## GaAlN2 (P3m1)
GW (G₀W₀@PBE) results
calculated electronic band gap: 4.31 eV

## Al$_5$AsO$_9$ (Cmc2$_1$)
an optimally tuned hybrid with spin-orbit coupling results
calculated electronic band gap: 7.58 eV

## Bi$_2$Ca$_3$Ge$_3$O$_{12}$ (Ia$\bar{3}$d)
r2SCAN results
calculated electronic band gap: 3.29 eV

## C$_3$NClO$_4$ (P3m1)
r2SCAN+D4 results
calculated electronic band gap: 6.73 eV

## elpasolite Rb2KGaF6 (Fm-3m)
HSE06 results
calculated electronic band gap: 8.46 eV

## tungsten dichloride dioxide (Pmn2$_1$)
r2SCAN results
calculated electronic band gap: 2.91 eV
expt.: WO2Cl2 (Cc): band gap 2.8 eV (UV-vis diffuse reflectance)

## Li2ZrI6 (P-31m)
HSE06 results
calculated electronic band gap: 2.21 eV

## CuMgSe$_2$ (copper magnesium selenide) (R3m), uniaxially strained by +2% along [0001]
r2SCAN results
calculated electronic band gap: 0.00 eV

## Nd2Ti2O7 (P21/c)
HSE06 results
remark: 4f levels left out
calculated electronic band gap: 4.62 eV

## wurtzite zinc oxide
HSE06@PBE results
calculated electronic band gap: 2.47 eV
expt.: band gap 3.3 eV (298 K)

## Ga$_4$GeS$_4$ (I$\bar{4}$)
DD-r2SCANH with spin-orbit coupling results
calculated electronic band gap: 3.13 eV

## LiFe2VS4 (Fmm2)
r2SCAN+rVV10 results
calculated electronic band gap: 0.79 eV

## Li2MgGeO4 (P2/c)
HSE06 results
calculated electronic band gap: 5.83 eV
expt.: Li2MgGeO4 (orthorhombic Pmn2_1, Pmn21): band gap 5.47 eV (powder, 300 K, diffuse reflectance spectroscopy)

## PdK$_2$Br$_3$Cl (Amm2)
HSE06 results
calculated electronic band gap: 2.52 eV

## Mn$_2$Cs$_3$GeCl$_9$ (R3m)
HSE06 results
calculated electronic band gap: 4.18 eV

## Lu$_3$C$_2$I (P$\bar{3}$m1)
PBE results
calculated electronic band gap: 0.40 eV